Calculated properties

- tetragonal In₄RuSc₅ in P4/mmm, No. 123: r2SCAN meta-GGA volume magnetization μ0M 0.016 T, spin polarization at the Fermi level -1 %
- 6H-BaFeO3 in P63/mmc: r2SCAN meta-GGA volume magnetization μ0M 0.62 T, spin polarization at the Fermi level -100 %; vs experimental value: BaFeO3 (cubic perovskite, Pm-3m): saturation moment per atom = 0.7 μB (powder, in a saturating field, magnetisation)
- cubic Co₃Si in Fm-3m, No. 225: r2SCAN meta-GGA volume magnetization μ0M 1.18 T, spin polarization at the Fermi level -53 %
- Magnéli phase O₁₇V₉: r2SCAN meta-GGA volume magnetization μ0M 0.50 T, spin polarization at the Fermi level 100 %
- orthorhombic AsCrTe in Pca2₁, No. 29: r2SCAN meta-GGA volume magnetization μ0M 0.53 T
- MgInPuCl6 in P-31c: r2SCAN+U volume magnetization μ0M 0.21 T
- triclinic FeMgO₁₄P₄V in P1, No. 1: r2SCAN+U volume magnetization μ0M 0.13 T
- triclinic C₂₆H₂₄Br₂CuN₄O₈ in P-1, No. 2: r2SCAN+rVV10 volume magnetization μ0M 0.017 T
- cubic AlCrHfRu in F-43m, No. 216: r2SCAN meta-GGA volume magnetization μ0M 0.57 T
- cubic RuV₇ in Im-3m, No. 229: r2SCAN meta-GGA volume magnetization μ0M 0.14 T, spin polarization at the Fermi level -17 %
- orthorhombic CoNi₆Pt₅ in Immm, No. 71: r2SCAN meta-GGA volume magnetization μ0M 0.68 T, spin polarization at the Fermi level -68 %
- La3Y3Si4 in Amm2: r2SCAN meta-GGA volume magnetization μ0M 0.050 T, spin polarization at the Fermi level 0.0 %
- monoclinic Br₄O₂PuRb₂ in C2/m, No. 12: r2SCAN+U volume magnetization μ0M 0.082 T
- Ba4CdRu3O12 in C2/m: r2SCAN meta-GGA volume magnetization μ0M 0.080 T
- tetragonal GeNi₇P₂ in I4/mmm, No. 139: r2SCAN meta-GGA volume magnetization μ0M 0.055 T, spin polarization at the Fermi level 11 %
- rhombohedral BiEu₃O₁₄Pb₄ in R-3m, No. 166: r2SCAN meta-GGA volume magnetization μ0M 0.66 T